DFT results

Formula, Space group, Functional, Remark, Result, experimental value
BaAgZn₂, "R3m, no. 160", DFT (r2SCAN), -, energy above the ground-state hull 55 meV per atom; energy of cohesion 2.18 eV per atom; Fermi-level density of states 0.52 per eV per atom; Sommerfeld parameter γ from the bare DOS at EF 4.88 mJ/(mol K²); ρ 6.09 g cm⁻³, -
Mg₄Cu₄SnSb₃, "P4̄3m, no. 215", PET-OMAD-S (machine-learned potential), -, coefficient of linear expansion at 300 K averaged over the three principal axes 17.74 ppm/°C; average Grüneisen parameter at 300 K 1.810; heat capacity at 300 K under constant pressure 291.7 J/(mol K); S(298.15 K) 408.7 J/(mol K), -
glassy In₀.₄₁Zn₀.₄Hf₀.₁₉O₁.₃₉₅, -, r2SCAN+rVV10, a learned potential made the glass, vibrational entropy at 300 K 2.74 k_B per atom; zero point energy EZP 59.9 meV per atom, -
Hf6Zr2Fe, P-62m, DFT (r2SCAN), -, energy above the ground-state hull 102 meV per atom; energy of cohesion 5.98 eV per atom; Fermi-level density of states 1.14 per eV per atom; Sommerfeld parameter γ from the bare DOS at EF 24.30 mJ/(mol K²); ρ 11.35 g cm⁻³; ΔHf (incl. SOC) 0.045 eV per atom, -
Hf₂Si (dihafnium silicide), "I4/mcm, no. 140", DFT (r2SCAN), -, "CV,m at 50 K 20.1 J/(mol K); CV,m at 100 K 43.5 J/(mol K); CV,m at 200 K 62.7 J/(mol K); CV,m at 298 K 68.7 J/(mol K); CV,m at 600 K 73.2 J/(mol K); CV,m at 1000 K 74.1 J/(mol K)", -
HfSnO4, P2/c, "r2SCAN, harmonic, at constant volume", -, CV(298 K) from r2SCAN harmonic phonons 112.8 J/(mol K), -
Ca₃(BH₄)₃(BO₃) (calcium borohydride borate), "Cmc2₁, no. 36", DFT (r2SCAN), -, vibrational contribution to the entropy at 50 K 13 J/(mol K); vibrational contribution to the entropy at 100 K 62 J/(mol K); vibrational contribution to the entropy at 200 K 172 J/(mol K); vibrational contribution to the entropy at 298 K 264 J/(mol K); vibrational contribution to the entropy at 600 K 486 J/(mol K); vibrational contribution to the entropy at 1000 K 697 J/(mol K), -
ZrCuAg₂, "Pmm2, no. 25", DFT (r2SCAN), -, energy above the ground-state hull 102 meV per atom; energy of cohesion 3.83 eV per atom; Fermi-level density of states 0.46 per eV per atom; Sommerfeld parameter γ from the bare DOS at EF 4.28 mJ/(mol K²); ρ 8.94 g cm⁻³, -
Zn₃Hf₂O₇, "Cmc2₁, no. 36", "r2SCAN, harmonic", -, "band-edge frequency ratio f_upper/f_lower of the first phononic bandgap calculated with r2SCAN (1 if no gap exists) 1.04; phonon zero-point energy computed with the r2SCAN functional 59.7 meV per atom; S_vib(298 K, r2SCAN) 266 J/(mol K)", -
AgZn₇, "Fm3̄m, no. 225", "r2SCAN, harmonic, at constant volume", -, CV(298 K) from r2SCAN harmonic phonons 193.6 J/(mol K), -
Au₂SiSb, "R3̄m, no. 166", DFT (r2SCAN), -, energy above the ground-state hull 119 meV per atom; energy of cohesion 3.43 eV per atom; Fermi-level density of states 0.37 per eV per atom; Sommerfeld parameter γ from the bare DOS at EF 3.48 mJ/(mol K²); ρ 11.2 g cm⁻³; ΔHf (incl. SOC) 0.074 eV per atom, -
Mn₂PtN, "Pmmn, no. 59", DFT (r2SCAN), -, energy above the ground-state hull 110 meV per atom; energy of cohesion 4.80 eV per atom; Fermi-level density of states 0.30 per eV per atom; Sommerfeld parameter γ from the bare DOS at EF 2.80 mJ/(mol K²); ρ 10.92 g cm⁻³; ΔHf (incl. SOC) -0.551 eV per atom, -
NiPdSi2, Pmc21, "r2SCAN, harmonic, at constant volume", -, CV(298 K) from r2SCAN harmonic phonons 88.8 J/(mol K), -
MgFe(SeO₄)₂, "I4̄m2, no. 119", r2SCAN+U, -, vibrational contribution to the entropy at 50 K 19 J/(mol K); vibrational contribution to the entropy at 100 K 70 J/(mol K); vibrational contribution to the entropy at 200 K 169 J/(mol K); vibrational contribution to the entropy at 298 K 251 J/(mol K); vibrational contribution to the entropy at 600 K 425 J/(mol K); vibrational contribution to the entropy at 1000 K 568 J/(mol K), -
Hf₂ZrNi₂Pd₂As₄, "Pm, no. 6", DFT (r2SCAN), -, energy above the ground-state hull 6 meV per atom; energy of cohesion 5.16 eV per atom; Fermi-level density of states 0.11 per eV per atom; Sommerfeld parameter γ from the bare DOS at EF 2.9 mJ/(mol K²); ρ 9.57 g cm⁻³; ΔHf (incl. SOC) -0.853 eV per atom, -
CsSnSe₂S, "P1̄, no. 2", r2SCAN+rVV10, -, "CV,m at 50 K 58.5 J/(mol K); CV,m at 100 K 90.5 J/(mol K); CV,m at 200 K 112.5 J/(mol K); CV,m at 298 K 118.5 J/(mol K); CV,m at 600 K 123.0 J/(mol K); CV,m at 1000 K 124.0 J/(mol K)", -
SbSBr, Pnma, r2SCAN+rVV10, -, vibrational contribution to the entropy at 50 K 22.5 J/(mol K); vibrational contribution to the entropy at 100 K 51.6 J/(mol K); vibrational contribution to the entropy at 200 K 93.0 J/(mol K); vibrational contribution to the entropy at 298 K 120.6 J/(mol K); vibrational contribution to the entropy at 600 K 171.3 J/(mol K); vibrational contribution to the entropy at 1000 K 209.4 J/(mol K), -
glassy Hf₀.₆₅Sc₀.₃₅O₁.₈₂₅, -, r2SCAN+rVV10, a learned potential made the glass, vibrational entropy at 300 K 2.37 k_B per atom; zero point energy EZP 67.6 meV per atom, -
glassy Si₀.₅₂N₀.₃₈O₀.₁ (mass density 2.454 g cm⁻³), -, r2SCAN+rVV10, a learned potential made the glass, vibrational entropy at 300 K 1.55 k_B per atom; zero point energy EZP 96.5 meV per atom, -
VB3, C2/m, PBEsol+DMFT, -, γel 2.212 mJ/(mol K²), -
MgCd₂Sn, "P4/mmm, no. 123", DFT (r2SCAN), -, lowest optical-branch frequency at the BZ center (negative for an imaginary mode) 59.94 1/cm; coefficient of linear expansion at 300 K averaged over the three principal axes 28.21 ppm/°C; average Grüneisen parameter at 300 K 2.488; heat capacity at 300 K under constant pressure 104.92 J/(mol K); S(298.15 K) 193.92 J/(mol K), -
Cs₂Na(CO₃)₂, "R3̄m, no. 166", DFT (r2SCAN), -, energy above the ground-state hull 30 meV per atom; energy of cohesion 4.87 eV per atom; Fermi-level density of states 0.74 per eV per atom; Sommerfeld parameter γ from the bare DOS at EF 19.1 mJ/(mol K²); ρ 3.76 g cm⁻³, -
Sc₈Co₂Ru, "C2/m, no. 12", DFT (r2SCAN), -, energy above the ground-state hull 116 meV per atom; energy of cohesion 4.49 eV per atom; Fermi-level density of states 0.88 per eV per atom; Sommerfeld parameter γ from the bare DOS at EF 22.7 mJ/(mol K²); ρ 4.36 g cm⁻³, -
BaMn2P2, I4/mmm, "r2SCAN, quasi-harmonic to first order, at constant pressure, with the electrons' part, if any", -, constant-pressure heat capacity Cp at 300 K computed with the r2SCAN functional 117.5 J/(mol K), "heat capacity 122.7 J/(mol K) (ThCr2Si2-type tetragonal, single crystal, 291 K, heat capacity)"